Calculated properties

Li2PdH6 in Fm-3m by PBEsol, harmonic -> ratio of upper to lower edge frequency of the lowest phonon band gap (PBEsol, 1 if no gap) 1.45, phonon zero-point energy (ZPE) with the PBEsol functional 140.7 meV/atom, vibrational contribution to the entropy at T = 298 K from DFT-PBEsol 123.3 J/(mol K), vibrational heat capacity at 298 K from PBEsol harmonic phonon calculations 118.8 J/(mol K)
CaAgGe in P-62m, No. 189 by PET-OMAD, quasi-harmonic to first order, at constant pressure (on a structure that the potential relaxed and DFT didn't) -> C_p at 300 K (MLIP) 76.2 J/(mol K)
CeTaC2 in C2/m, No. 12 by r2SCAN, harmonic, at constant volume -> constant-volume heat capacity at 298 K (r2SCAN, harmonic approximation) 80.0 J/(mol K)
β-strontium dibromide (SrBr2) by PET-OMAD-S (machine-learned potential) -> frequency of the lowest Γ-point optical mode (negative values denote imaginary frequencies) 104.6 cm-1, orientation-averaged linear thermal expansion coefficient α_L(300 K) 27.68 ×10⁻⁶ K⁻¹, Grüneisen constant γ at 300 K 2.040, C_p(300 K) 77.31 J/(mol K), third-law entropy at 298.15 K 143.28 J/(mol K) [measured: SrBr2 (P4/n): heat capacity = 18.01 cal/(mol K) (298 K), standard entropy = 135.1 J/(mol K) (298 K)]
CrF3 (chromic fluoride) in R-3c, No. 167 by harmonic phonons (r2SCAN+U, with PBE+U's Born charges) -> average phonon frequency (r2SCAN+U) 337 cm-1, maximum phonon frequency ω_max calculated with r²SCAN+U 711 cm-1, zero-point energy (r2SCAN+U) 62.7 meV/atom, C_V at 298 K (harmonic, r²SCAN+U) 78.8 J/(mol K) [measured: heat capacity = 78.7 J/(mol K) (298 K)]
cubic boron monoarsenide (BAs) by DFT (PBEsol) -> orientation-averaged linear thermal expansion coefficient α_L(300 K) 3.963 ×10⁻⁶ K⁻¹, Grüneisen constant γ at 300 K 0.805, C_p(300 K) 34.36 J/(mol K), third-law entropy at 298.15 K 31.50 J/(mol K) [measured: linear thermal expansion coefficient = 3.85 10⁻⁶/K (cubic, X-ray diffraction), Grüneisen parameter = 0.82 (295 K, from measured expansion), heat capacity = 34.98 J/(mol K) (300 K, handbook value), standard entropy = 31.5 J/(mol K) (298 K)]
ordered BaSe0.75S0.25 in Pm-3m, No. 221 by PET-OMAD-S (machine-learned potential) -> orientation-averaged linear thermal expansion coefficient α_L(300 K) 14.87 ×10⁻⁶ K⁻¹, Grüneisen constant γ at 300 K 1.498, C_p(300 K) 49.82 J/(mol K), third-law entropy at 298.15 K 90.48 J/(mol K)
Na2CrH2F8 in C2/m, No. 12 by harmonic phonons (r2SCAN+U, with PBEsol+U's Born charges) -> average phonon frequency (r2SCAN+U) 476 cm-1, maximum phonon frequency ω_max calculated with r²SCAN+U 3326 cm-1, zero-point energy (r2SCAN+U) 88.6 meV/atom, C_V at 298 K (harmonic, r²SCAN+U) 243 J/(mol K)
rock-salt NaF in Fm-3m by PET-OMAD-S (machine-learned potential) -> orientation-averaged linear thermal expansion coefficient α_L(300 K) 35.00 ×10⁻⁶ K⁻¹, Grüneisen constant γ at 300 K 1.621, C_p(300 K) 47.72 J/(mol K), third-law entropy at 298.15 K 52.32 J/(mol K) [measured: linear thermal expansion coefficient = 34.2 10⁻⁶/K (NaCl structure, 300 K, X-ray diffraction), Grüneisen parameter = 1.51 (NaCl structure, from thermal data), heat capacity = 46.85 J/(mol K) (298 K), standard entropy = 51.2 J/(mol K) (cubic, 298 K)]
AgInTe2 in I-42d by DFT (PBEsol) -> orientation-averaged linear thermal expansion coefficient α_L(300 K) 5.436 ×10⁻⁶ K⁻¹, Grüneisen constant γ at 300 K 0.595, C_p(300 K) 97.56 J/(mol K), third-law entropy at 298.15 K 189.40 J/(mol K) [measured: linear thermal expansion coefficient = 5.5 10⁻⁶/K]
CsLi3Cd2Se4 in I-4m2, No. 119 by PBEsol, harmonic -> phonon zero-point energy (ZPE) with the PBEsol functional 30.0 meV/atom, vibrational contribution to the entropy at T = 298 K from DFT-PBEsol 379 J/(mol K)
Hf2Si (dihafnium silicide) in I4/mcm, No. 140 by PET-OMAD-S (machine-learned potential) -> frequency of the lowest Γ-point optical mode (negative values denote imaginary frequencies) 98.45 cm-1, orientation-averaged linear thermal expansion coefficient α_L(300 K) 9.880 ×10⁻⁶ K⁻¹, α_⊥c(300 K) 6.124 ×10⁻⁶ K⁻¹, c-axis coefficient of thermal expansion (CTE) at 300 K 17.39 ×10⁻⁶ K⁻¹, Grüneisen constant γ at 300 K 1.756, C_p(300 K) 70.59 J/(mol K)
K2BaGe2Te2O12 in P-3, No. 147 by a learned potential, harmonic, on a structure that the potential relaxed and DFT didn't -> edge ratio ν_high/ν_low of the lowest-lying vibrational band gap predicted by an ML potential (1 for a gapless spectrum) 1.1, vibrational zero-point energy calculated with a machine learning force field 72.0 meV/atom, vibrational entropy at 298 K from a machine-learning potential 357 J/(mol K)
B1 zirconium(III) nitride (ZrN) by DFT (PBEsol) -> orientation-averaged linear thermal expansion coefficient α_L(300 K) 6.227 ×10⁻⁶ K⁻¹, Grüneisen constant γ at 300 K 1.804, C_p(300 K) 40.14 J/(mol K), third-law entropy at 298.15 K 37.98 J/(mol K) [measured: linear thermal expansion coefficient = 7.24 10⁻⁶/K (fcc), heat capacity = 40.4 J/(mol K) (B1, 298 K), standard entropy = 9.29 cal/(mol K) (S(298.15 K) - S(0 K))]
ZrPtSi in F-43m, No. 216 by DFT-LDA -> frequency of the lowest Γ-point optical mode (negative values denote imaginary frequencies) 217.7 cm-1, orientation-averaged linear thermal expansion coefficient α_L(300 K) 6.127 ×10⁻⁶ K⁻¹, Grüneisen constant γ at 300 K 1.573, C_p(300 K) 68.97 J/(mol K), third-law entropy at 298.15 K 87.39 J/(mol K)
B2 ScMg in Pm-3m, No. 221 by PBEsol, harmonic -> ratio of upper to lower edge frequency of the lowest phonon band gap (PBEsol, 1 if no gap) 1.17, phonon zero-point energy (ZPE) with the PBEsol functional 33.2 meV/atom, vibrational contribution to the entropy at T = 298 K from DFT-PBEsol 63.2 J/(mol K)